- phi-AgIn2, uniaxial strain ε = +1.5% along [110]: DFT (PBEsol) V/N 21.8 A^3/atom; vs experiment: unstrained AgIn2 (I4/mcm): volume = 22.17 Å³/atom (diffraction)
- silver aluminum sulfide (space group P3m1): PET-OMat-S (machine-learned potential) C44 15.92 GPa, Poisson's ratio from the Hill-averaged bulk and shear moduli 0.431, longitudinal sound velocity vl (polycrystalline) 4.531 km/s, speed of sound (shear waves, polycrystal) 1.578 km/s, θD from elastic constants 201.2 K
- K2SrCeF8 (space group I-4m2): r²SCAN+SOC SOC-induced valence-band spin splitting 0.00 meV, magnitude of the conduction-band spin splitting 0.00 meV
- C14H14IN3O2 (space group P-1): r²SCAN+rVV10 shifted to the HSE06 gap 589 nm refractive index along an indicatrix axis inclined at 28° to b 1.71, refractive index at 589 nm in a direction 36° from the a axis 1.77, n (λ = 589 nm, E at 22° to c) 1.99
- monolayer MoSSe (S side down) in contact with VSe2: r²SCAN+rVV10 unrelaxed work of adhesion 0.317 J/m², interlayer spacing at the contact 3.29 Å, contact work function 5.22 eV, ΔE_vac on adding the sheet -0.762 eV
- monazite cerium phosphate, (001) surface plane, O termination above 2 O: r²SCAN+U specific surface energy 0.71 J/m²
- PrCuPb (space group P63/mmc), holes: HSE06 hybrid DFT S (900 K, doping 1e+18 cm⁻³) -18 μV K⁻¹, S (900 K, doping 1e+19 cm⁻³) -18 μV K⁻¹, S (900 K, doping 1e+20 cm⁻³) -17 μV K⁻¹, S (900 K, doping 1e+21 cm⁻³) -12 μV K⁻¹
- Ba2AuTe2F2 (space group P-4m2), at T = 300 K: r²SCAN+rVV10 (remark: metallic, and in good metals electrons carry most of the heat; the lattice part leaves out scattering by electrons, so may be too high) lattice thermal conductivity (kL) 1.4 W/m-K, lattice thermal conductivity κ_pure of isotopically pure material 1.4 W/m-K, phonon thermal conductivity for a grain size of 100 nm 0.95 W/m-K, lattice thermal diffusivity 0.94 mm²/s, heat capacity at constant volume (Cv) 1.53 MJ/(m³ K), heat-capacity-weighted relative anharmonic linewidth (% of phonon frequency) 4.1